Computed values

compound & symmetry & system & functional & remark & result & expt. \\
\hline
wurtzite GaN & P63mc & complex of F replacing N and Sn replacing Ga & r2SCAN & - & transition level above valence band (+3/+1) 0.68 eV & - \\
GeTe2 & P-3m1 & on the lattice of SiTe2 & r2SCAN+rVV10 & - & mean distance to the nearest neighbour 2.787 Å; mean distance from the Ge site to its 6 nearest neighbours 2.787 Å & - \\
Cu2HgGeSe2S2 & C2 & F replacing S & HSE06 & - & transition level above valence band (+1/0) 0.76 eV; transition level below conduction band (+1/0) 0.00 eV & - \\
marcasite-type OsAs2 & - & - & PBE+D3 & - & lattice constant a 5.429 Å; lattice constant b 6.201 Å; lattice constant c 3.011 Å & a = 5.412, b = 6.19, c = 3.013 Å (on the paper's own axes) \\
Zr3C2 & P4/mbm & - & MACE-MPA-0 (machine-learned potential) & without LO-TO splitting & top optical phonon 488 cm⁻¹ & - \\
Ca5MnP4 & Cm & neutral Mn antisite on the Ca site (site 3 of 5), 30-atom simulation cell & r2SCAN & not the ground state & net spin moment of the cell 20 μB; largest spin moment on one atom 4.529 μB & - \\
P4/nmm ZrS(001) on I41md NbAs(001) & - & - & r2SCAN+rVV10 & - & shortest distance across 2.55 Å & - \\
La3Zn2Sn & P-3m1 & - & r2SCAN & - & colour CIELAB (L*) 80; colour CIELAB (a*) -1; colour CIELAB (b*) 1; colour CIELAB (C*) 2 & - \\